orthorhombic Co<sub>5</sub>FeMnPt (space group Pmmm), -3.6% uniaxial strain along [001] by PBEsol (remark: doubtful) -> average DOS within approximately ±0.2 eV of the Fermi level 1.537 states/eV per atom, DOS spin polarization near E<sub>F</sub> 3.45 %, total energy per atom referenced to zero strain 14.63 meV per atom
monoclinic CdSe<sub>2</sub>Zn (space group Cm) by PET-OMAD-S (machine-learned potential) -> G<sub>H</sub> 19.76 GPa, Young's modulus (Voigt–Reuss–Hill average) 52.98 GPa, maximum phonon frequency at Γ (simulation cell) 208.5 cm⁻¹, formation energy referenced to the P63mc phases of CdSe and ZnSe 15.21 meV per atom, ν<sub>H</sub> 0.341, longitudinal acoustic velocity (polycrystalline average) 3.841 km/s
monoclinic InSbSe<sub>3</sub> (space group C2/m), free-standing 2D crystal, 2 layers by MACE-MPA-0+D3(BJ) (machine-learned potential) -> cleaving energy 0.30 J m⁻²
trigonal AlBP<sub>2</sub> (space group P3m1), +0.5% biaxial strain in the (11-20) plane by PBEsol -> G<sub>H</sub> 71.81 GPa, Young's modulus (Voigt–Reuss–Hill average) 175.4 GPa, total energy per atom referenced to zero strain 0.661 meV per atom, mean in-plane normal stress in the tension-positive convention 1.362 GPa, ν<sub>H</sub> 0.221
monoclinic NaOH·H<sub>2</sub>O (space group Cc) by r2SCAN -> ρ 1.79 g/cc, cohesive energy of the solid 3.55 eV/atom [expt.: NaOH(H2O)1 (orthorhombic, Pbca): density = 1.72 g/cm³]
tetragonal F<sub>6</sub>MgRb<sub>2</sub>Zn (space group P4/mmm) by HSE06 -> calculated E<sub>g</sub> 7.67 eV
Na2NiOsO6 (space group P21/c) by r²SCAN+rVV10 -> largest site-resolved magnetic moment 1.58 μB, spontaneous magnetization 0.00 T, energy advantage of parallel spin alignment over the best alternative arrangement -66 meV per magnetic atom
Li2Ag2SiSe4 (space group Pban) by r2SCAN -> ρ 4.01 g/cc, energy relative to competing phases 43 meV per atom, cohesive energy of the solid 3.30 eV/atom
trigonal Li<sub>4</sub>Si<sub>3</sub>Zn<sub>5</sub> (space group P3m1) by r²SCAN+rVV10, from the optical spectrum -> conduction-electron plasma energy 4.06 eV
VTeS (space group C2/m) by r2SCAN (remark: the magnetic order is undecided) -> largest site-resolved magnetic moment 1.37 μB, spontaneous magnetization 0.23 T, spin polarization ratio at the Fermi energy (absolute value) 70 %, energy advantage of parallel spin alignment over the best alternative arrangement 1 meV per magnetic atom
monoclinic AsLi<sub>2</sub>SbTe<sub>4</sub> (space group Cm) by HSE06 -> calculated E<sub>g</sub> 0.98 eV
tetragonal CuIr (space group P4/mmm) by PBEsol -> lowest zone-center optical phonon frequency (negative if imaginary) 175.4 cm⁻¹, phonon-limited in-plane resistivity ρ<sub>ab</sub> at 300 K 13.34 micro-ohm cm, ρ<sub>ph</sub>(300 K) along c 17.26 micro-ohm cm, electron-phonon coupling strength λ 0.614, electronic mean free path ℓ at 300 K 3.596 nm
rhombohedral HfN<sub>2</sub>Zr (space group R3m) by r2SCAN -> basal-plane ρλ 12.65 10⁻¹⁶ Ω m², (ρλ)_c 12.93 10⁻¹⁶ Ω m²
hexagonal P<sub>2</sub>Pt<sub>3</sub> (space group P6/mmm), (11-20) surface, another cut by r2SCAN -> specific surface energy 0.99 J m⁻²
orthorhombic Ag<sub>3</sub>S<sub>4</sub>Sb (space group Pmn2<sub>1</sub>) by r2SCAN -> E<sub>f</sub> -0.18 eV/atom
tetragonal Ag<sub>2</sub>CdMg (space group P4/mmm) by PBEsol -> atomic volume 17.9 Å3/atom [expt.: Ag2CdMg (Fm-3m): volume = 18.29 Å³/atom (diffraction)]